DFT results

According to r2SCAN meta-GGA, a random solid solution of Nb0.222V0.778Si2 in P6_222, No. 180 has a heat of mixing of 21.4 meV per atom, a ΔH_mix/[x(1 − x)] of 0.371 eV per shared site, a net spin magnetization of 0.00 μ_B/atom, a mass density of 4.96 g/cm3 and an excess volume over the linear Vegard interpolation between end members of 0.5 %. At the r2SCAN+U+rVV10 level, MnHPO3·H2O in Cc shows an E_exf of 13.0 meV/Å^2. According to BSE on r2SCAN, Sb2S3 in Fd-3m, No. 227 has a X-ray linear dichroism (XLD) at the sulfur K edge of 0.00 Mb and an E_CBM − E_peak for the first S K-edge XANES peak (BSE) of -0.1 eV. According to PBEsol+D3, Al6Se5S in P3m1, No. 156 has a conduction-band effective mass of 0.52 m0. According to r2SCAN meta-GGA, BaNd2MnS5 in I4/mcm, No. 140 (evaluated at temperature T = 300 K) has a cutoff frequency for 50% of the phonon heat transport of 40 cm^-1 and a cutoff frequency for 90% of the phonon heat transport of 141 cm^-1. At the r2SCAN meta-GGA level, NaAg3SnSe4 in P-43m, No. 215 (remark: doubtful) shows a conduction-band effective mass of 0.28 m0. According to HSE12s, Ni5Al in Cmmm, No. 65 (remark: doubtful: the cell isn't fully relaxed) has a mean density of states in a window of roughly ±0.2 eV centred on E_F of 0.269 states/eV per atom, a spin polarisation of the electronic states near the Fermi level of -4.81 % and a max. atomic spin moment m_s of 1.017 μ_B. At the r2SCAN+rVV10 level, VTe4 in P4/mcc, No. 124 shows an E(VB) − E(VB−1) in the spin channel of the valence-band maximum of 0.00 eV. At the r2SCAN meta-GGA level, Sr2NiAuP2 in P-6m2 shows a lowest optical-branch frequency at the BZ center (negative for an imaginary mode) of 71.68 cm^-1. At the r2SCAN+rVV10 level, Rb2TlTaSe4 in I-42m shows a heat of formation of -1.10 eV/atom. According to r2SCAN+U, CoGeF6 in R-3, No. 148 has a first-order pressure coefficient of the electronic gap of -3.7 meV/GPa, a calculated derivative of the band gap with respect to ln V of 0.12 eV, a calculated volume deformation potential of the minimum direct band gap of 0.33 eV, a normalized volume derivative of the magnetic moment, (V/M)(dM/dV) of -0.01 and a bulk modulus B of 31.4 GPa. According to r2SCAN meta-GGA, Hf2TiN in Immm, No. 71 has a square root of the a-axis mean-square displacement of Hf at 298 K of 0.060 Å, a u_rms(Hf) along b at 298 K of 0.070 Å, a u_rms of Hf along c at 298 K of 0.058 Å, a square root of the a-axis mean-square displacement of Ti at 298 K of 0.070 Å, a u_rms(Ti) along b at 298 K of 0.053 Å and a u_rms of Ti along c at 298 K of 0.082 Å. According to r2SCAN meta-GGA, Co2NiPtAl4 in R-3m, No. 166 has an interband ε_2 averaged over 800–2500 nm of 12. According to DFT-LDA, ScNbCo2 in P4/mmm, No. 123 (remark: doubtful: it includes the strain energy of another functional's geometry) has a heat of formation of -0.24 eV/atom. At the AFQMC on cohesion (against r2SCAN) level, Ga2AlN3 in Imm2, No. 44 shows an AFQMC correction to E_coh of 0.08 eV/atom. According to r2SCAN shifted to the HSE06 gap, Sr2InPuO6 in P2_1/c, No. 14 has a long-wavelength limit of the optical refractive index n_∞ of 2.01, a clamped-ion dielectric permittivity ε(∞) of 4.05, a RI at 589 nm of 2.07, a zero-frequency electronic birefringence Δn(0) of 0.023, a birefringence value (Δn) at λ = 589 nm of 0.028 and an Abbe coefficient of 24. According to RPA@r2SCAN, CdInSbTe in R3m, No. 160 has a heat of formation of -0.32 eV/atom. According to rVV10, Bi2O2Se in I4/mmm, No. 139 has a heat of formation of -1.08 eV/atom. When Bi2O2Se (I4/mmm) is measured, the formation enthalpy is -438 kJ/mol (at 298 K, from decomposition pressures). At the r2SCAN meta-GGA level, Fe3Zn22 in C2/m, No. 12 shows a heat of formation of 0.00 eV/atom. According to r2SCAN meta-GGA, ScZrIr6 in P4/mmm, No. 123 has a plasma frequency ω_p of 5.72 eV, an rms Fermi velocity ⟨v_F²⟩^(1/2) of 4.27 ×10⁵ m/s, a λ × ρ_0 of 7.56 ×10⁻¹⁶ Ω m², a smallest principal plasma frequency of 5.29 eV, a maximum plasma frequency of 5.92 eV and a resistivity–mean free path product along the best axis of 7.14 ×10⁻¹⁶ Ω m². According to r2SCAN+U, GeVF4 in Pmn21 has a total magnetic moment per atom of 0.50 μ_B/atom. According to PET-OMat-S (machine-learned potential), CdAg in R-3m, No. 166 has a volume per atom of 19.7 Å³ per atom. Experiment gives CdAg (Pm-3m) a volume of 18.46 Å³/atom (diffraction). According to r2SCAN meta-GGA, SrNi2Rh3 in P6/mmm, No. 191 has a ρ × λ (worst axis) of 10.0 ×10⁻¹⁶ Ω m². According to LDA+SOC, FeB in Cmcm, No. 63 has a total magnetic moment per atom of 0.50 μ_B/atom. In experiments on FeB (FeB type, Pnma), the saturation moment per atom is 0.56 μB (bulk magnetic measurements).